First-principles data

formula & symmetry & system & functional & cell volume per atom [Å^3/atom] & measured \\
\hline
tetragonal Bi2 Cl1 O4 Tm1 & P4/mmm & - & HSE & 16.5 & volume 16.29 Å³/atom (diffraction) \\
tetragonal Si1 Sr2 Zn7 & P$\bar{4}$m2 & - & r²SCAN & 19.7 & - \\
triclinic Rb1 S1 Sb1 Se1 & P$\bar{1}$ & - & r2SCAN+rVV10 & 33.4 & - \\
cubic Bi1 Co4 Cu3 O12 & Im$\bar{3}$ & - & r2SCAN+U & 9.1 & - \\
NaAg2RhF8 & P-1 & - & r²SCAN & 14.6 & - \\
cubic Ba1 Cd1 Na1 Sb1 & F$\bar{4}$3m & - & GGA-PBEsol & 31.3 & - \\
orthorhombic Fe1 Ir1 O4 & Cmmm & - & r²SCAN & 10.5 & - \\
La2OsPtP2O2 & P-4m2 & - & r²SCAN & 17.5 & - \\
hexagonal Ca1 Si1 Zn1 & P6$_3$/mmc & - & r²SCAN & 21.3 & - \\
monoclinic Al3 Mg1 Ni6 & P2$_1$/m & - & r²SCAN & 11.8 & - \\
Nb4CSb2P & P-3m1 & - & GGA-PBEsol & 17.0 & - \\
Sr2IrPdAl4 & Amm2 & - & r²SCAN & 22.4 & - \\
tetragonal Ba1 Ca1 La1 & P4/nmm & - & r²SCAN & 48.6 & - \\
GaAsHBr & P3m1 & - & HSE06+D3 & 22.1 & - \\
monoclinic Mo3 S1 Se7 Ti1 & Cm & at 4 GPa & GFN1-xTB (tight binding) & 18.4 & - \\
rhombohedral Ag1 Bi4 Cu2 & R$\bar{3}$m & at 6 GPa & r²SCAN & 22.9 & - \\
monoclinic C$_4$H$_6$CdN$_8$S$_2$ & P2$_1$/c & - & r2SCAN+rVV10 & 11.0 & volume 11.40 Å³/atom (295 K, diffraction) \\
trigonal Cl8 Mn2 Pb1 Rb1 & P$\bar{3}$ & - & r2SCAN+U+rVV10 & 28.2 & - \\
monoclinic Ba2 Bi1 O6 Pd1 & C2/m & - & r²SCAN & 16.2 & - \\
cubic Al3 Ga1 Ge4 Pt4 & P$\bar{4}$3m & - & r2SCAN+SOC & 17.4 & - \\
HfIr5Al4 & P4/mmm & - & PET-OMat-S (machine-learned potential) & 14.4 & - \\
tetragonal Br1 Fe1 O3 Sr2 & P4/nmm & - & r2SCAN+U+rVV10 & 16.7 & volume 16.72 Å³/atom (diffraction) \\
Sc2MgPt4In & P4/mmm & - & r²SCAN & 17.1 & - \\
MgHBr & Pbca & - & r2SCAN+rVV10 & 18.6 & - \\